Computed values

r2SCAN meta-GGA run on orthorhombic HfPtCu (Cmcm, orthorhombic) finished: D(EF) = 0.36 per eV per atom
r2SCAN meta-GGA run on monoclinic SrPt2GaSn (P21/m, monoclinic) (remark: elastically unstable) finished: elastic tensor component C46 = -8.2 GPa
r2SCAN meta-GGA run on monoclinic Cs2ThCl4I2 (C2/m, monoclinic) finished: cell volume per atom = 40.1 Å³/atom
r2SCAN meta-GGA run on tetragonal Y3HfPd12 (P4/mmm, tetragonal) finished: Y 4d PDOS at EF (states/eV/Y atom) = 0.32, Hf 5d PDOS at EF (states/eV/Hf atom) = 0.37, Pd 4d PDOS at EF (states/eV/Pd atom) = 0.083
r2SCAN with spin–orbit coupling run on BaCaMgP2 (Cmc21), electrons finished: maximum PF/τ at 300 K = 4.6 ×10¹⁰ W/(m K² s), maximum PF/τ at 600 K = 15 ×10¹⁰ W/(m K² s), maximum PF/τ at 900 K = 30 ×10¹⁰ W/(m K² s)
r2SCAN+U shifted to the HSE06 gap run on triclinic MgTi2O4 (P1, triclinic) finished: theoretical absorption onset relative to the band gap = 0.22 eV, direct absorption edge (α = 10 μm⁻¹) = 2.51 eV, optical absorption coefficient for vertical transitions at a wavelength of 589 nm = 0.00 per μm, ideal solar cell efficiency for a 0.5 μm thick absorber with direct absorption only = 14.5 %
r2SCAN+rVV10 shifted to the HSE06 gap run on monoclinic CuTe2Br (P21/c, monoclinic) finished: refractive index at 589 nm nearly normal to the ab plane = 3.51, refractive index for 589 nm light polarised parallel to the b-axis = 3.69, refractive index at 589 nm for light polarized at 3° to a = 3.88
r2SCAN meta-GGA run on Y5Ru3Ga2 (I213) finished: D(EF) = 0.57 per eV per atom
r2SCAN meta-GGA run on monoclinic Zn(N3)2 (C2, monoclinic) finished: theoretical Eg = 3.97 eV
r2SCAN with HSE06 band edges run on monoclinic ZnP2S6 (C2/c, monoclinic), sulfur vacancy (VS), Wyckoff position 8f (0.13, 0.29, 0.1), at the chemical potential limit most favorable to the defect (remark: further charges may be stable) finished: ΔEf(q = +2) with the Fermi energy at the VBM = -0.46 eV, ΔEf(q = +1) with the Fermi energy at the VBM = 0.81 eV, ΔEf(q = 0) with the Fermi energy at the VBM = 1.27 eV
r2SCAN+U run on triclinic Zr11VO24 (P1, triclinic) finished: net magnetic moment μ = 0.03 μB/atom
PET-OMAD-S (machine-learned potential) run on hexagonal HfNb2AlC2 (P63/mmc, hexagonal) (remark: without LO-TO splitting) finished: highest optical phonon frequency at Γ = 702 cm^-1
PBEsol+D3(BJ) run on tetragonal Li2SrTiO4 (I-42m, tetragonal), constrained to the Li2BaTiO4 lattice finished: lowest zone-centre optic mode frequency (negative when imaginary) = 137.4 cm^-1, orientationally averaged electronic relative permittivity εr,∞ = 3.621, long-wavelength index of refraction (isotropic average) = 1.903, optical anisotropy Δn (ne − no) = 0.016
r2SCANh run on monoclinic TlAg12Ga5B6O24 (C2, monoclinic) finished: net magnetic moment μ = 0.00 μB/atom
r2SCAN meta-GGA run on tetragonal Hf2Rh2Ag (P4/mbm, tetragonal) finished: average imaginary part of the interband relative permittivity (800–2500 nm) = 38
HSE06 hybrid DFT run on NiTi0.5Mn0.5O3 (R-3), random alloy finished: theoretical Eg = 3.11 eV
r2SCAN meta-GGA run on alpha-LiUO2(AsO4) (P-1, triclinic) finished: elastic tensor component C24 = -17.5 GPa, elastic tensor component C25 = 6.1 GPa, elastic tensor component C26 = 3.0 GPa, elastic tensor component C34 = -18.4 GPa, elastic tensor component C35 = 13.2 GPa, elastic tensor component C36 = 2.2 GPa
r2SCAN+U run on monoclinic GaVF5(110) surface (C2/c, monoclinic) finished: surface formation energy = 0.76 J/m2
r2SCAN meta-GGA run on tetragonal Sc2P3N7 (P-421m, tetragonal) (remark: without LO-TO splitting) finished: highest optical phonon frequency at Γ = 1178 cm^-1
GLLB-SC run on half-Heusler ZrPdSn, +1% (111) biaxial strain finished: theoretical minimum direct band gap = 1.020 eV
r2SCAN meta-GGA run on orthorhombic Sc5As4S (Immm, orthorhombic) finished: dimensionless electron–phonon coupling (EPC) strength λ = 0.16, percentage of the electron-phonon coupling constant λ from the three lowest branches = 6 %, superconducting critical temperature Tc = 0.00 K, anisotropic Tc = 0.00 K, phonon-enhanced Sommerfeld coefficient = 5.6 mJ/(K² mol of formula units), DOS at EF summed over both spin channels = 0.20 per eV per atom
PBEsol+DMFT run on monoclinic SnHfNb2S8 (P2/m, monoclinic) finished: maximum PM-phase persistent d-shell moment = 0.368 μ_B, largest instantaneous d-shell magnetic moment = 1.709 μ_B, quasiparticle mass enhancement = 1.173
r2SCAN+U run on monoclinic VO(SeO3) (P21/c, monoclinic) finished: per-axis rms displacement of V atoms from equilibrium at 298 K = 0.081 Å, per-axis rms displacement of Se atoms from equilibrium at 298 K = 0.081 Å, per-axis rms displacement of O atoms from equilibrium at 298 K = 0.106 Å
HSE06 hybrid DFT run on tetragonal Rh2CoSb (I4/mmm, tetragonal) finished: net magnetic moment μ = 0.61 μB/atom; vs measured: saturation moment per atom 0.65 μB (tetragonal D0_22 Heusler, single crystal, 2 K, magnetometry)